Calculated properties

Formula  Space group  System  Method  Remark  Calculated band gap [eV]  measured
monoclinic SnAg2Tl2Te4  P2/c, #13  -  HSE06 hybrid DFT  -  0.13  -
BaSrSi2N4  Cmc21  -  HSE06 hybrid DFT  -  4.08  -
orthorhombic Cu2BaGeSe4  I222, #23  -  HSE06 hybrid DFT  -  0.98  Cu2BaGeSe4 (P31): band gap 1.91 eV (powder, optical)
hexagonal PtMgCe  P-62m, #189  -  r2SCAN+rVV10  -  0.00  -
cubic Pd7Ti  Fm-3m, #225  biaxially strained by +3% in the (001) plane  r2SCAN+SOC  -  0.00  -
zinc-blende GaAs  -  -  r2SCAN+D3(BJ)  -  1.01  band gap 1.35 eV (ZnS type, 298 K)
orthorhombic AlPdLu  Pnma, #62  -  PBEsol+U  -  0.00  -
orthorhombic Cu2SiSe2Te  Imm2, #44  using the Cu2GeSe2Te cell parameters  DFT (PBEsol)  doubtful: the gap is so narrow that the bands may be crossed or inverted  0.06  -
fcc Pt  -  -  MS-PBEl  -  0.00  band gap 0 eV (a metal, no gap)
SrAgSF  P4/nmm  -  HSE06 hybrid DFT  -  2.37  -
tetragonal HgBaSbF  P4/nmm, #129  -  HSE06 hybrid DFT  -  0.00  -
monoclinic CeTlP2Se6  P21/c, #14  -  r2SCAN+rVV10  -  0.98  -
orthorhombic ordered K0.5Na0.5C  Pnma, #62  -  r2SCAN meta-GGA  -  4.45  -
orthorhombic IrTcSi3  Pbcn, #60  -  HSE06 hybrid DFT  -  1.44  -
tetragonal Al2Ga8RhIr  I422, #97  -  vdW-DF3-opt1  -  0.00  -
tetragonal RuCr3Sr8O16  I422, #97  -  HSE06 hybrid DFT  -  1.86  -
Cu2HgTiSe4  P-42m  -  HSE06 hybrid DFT  -  1.83  -
Li3YSb2  P-3m1  -  HSE06 hybrid DFT  -  0.15  -
rhombohedral CuCPS  R3m, #160  -  r2SCANh  -  1.39  -
MgSO4  Cmcm  -  r2SCAN meta-GGA  -  6.59  -
GeSi3  Cm  -  HLE16  -  1.43  -
cubic CuRhIrTi  F-43m, #216  -  r2SCAN meta-GGA  -  0.00  -
triclinic NO2  P-1, #2  -  AK13  -  3.07  -
La2Rh3Al  R-3m  -  OFR2  -  0.00  -
orthorhombic NiFe5Ta6  Immm, #71  -  r2SCAN meta-GGA  -  0.00  -
tetragonal K2SeI6  I4/m, #87  -  HSE06 hybrid DFT  -  1.77  -
orthorhombic CrCaF5  Immm, #71  -  HSE06 hybrid DFT  -  5.30  -
rhombohedral ordered Sn2.5Ge0.5N4  R-3m, #166  -  PBE0  -  2.15  -
orthorhombic UNiSe3  Pnma, #62  -  HSE06 hybrid DFT  -  0.67  -
tetragonal Ga2PdBaGe  I4mm, #107  -  r2SCAN meta-GGA  -  0.00  -
orthorhombic EuCeF6  Amm2, #38  -  HSE06 hybrid DFT  -  0.19  -
Tl2U3TiO12  R-3m  -  HSE06 hybrid DFT  -  3.51  -